[r2SCAN+U] GeW2O6 [Pbcn]: cell volume per atom = 11 Å^3/atom
[DFT (r2SCAN)] Mn2Pd3Pt2 [C2/m]: cell volume per atom = 15 Å^3/atom
[TM] Pd2In3 [P-3m1], +1.2% uniaxial deformation along [0001]: cell volume per atom = 20 Å^3/atom
[DFT (r2SCAN)] Nb6W [R-3]: cell volume per atom = 18 Å^3/atom
[DFT (r2SCAN)] Bi3AuO7 [C2221]: cell volume per atom = 15 Å^3/atom
[DFT (PBEsol)] ordered Ga0.2Al0.8As [I-4m2]: cell volume per atom = 23 Å^3/atom
[SevenNet-0 (machine-learned potential)] W2Ge [P-3m1]: cell volume per atom = 16 Å^3/atom
[DFT (r2SCAN)] RbCuF4 [P21/c]: cell volume per atom = 15 Å^3/atom
[r2SCAN+rVV10] C6H6N6O3 [P21/m]: cell volume per atom = 10 Å^3/atom [measured: volume = 10.78 Å³/atom (293 K, diffraction)]
[DFT (r2SCAN)] SrCu2O2 [I41/amd]: cell volume per atom = 15 Å^3/atom
[BEEF-vdW] Pd2MgCu3 [P4/mmm]: cell volume per atom = 15 Å^3/atom
[DFT (r2SCAN)] AcRhGe3 [I4mm]: cell volume per atom = 21 Å^3/atom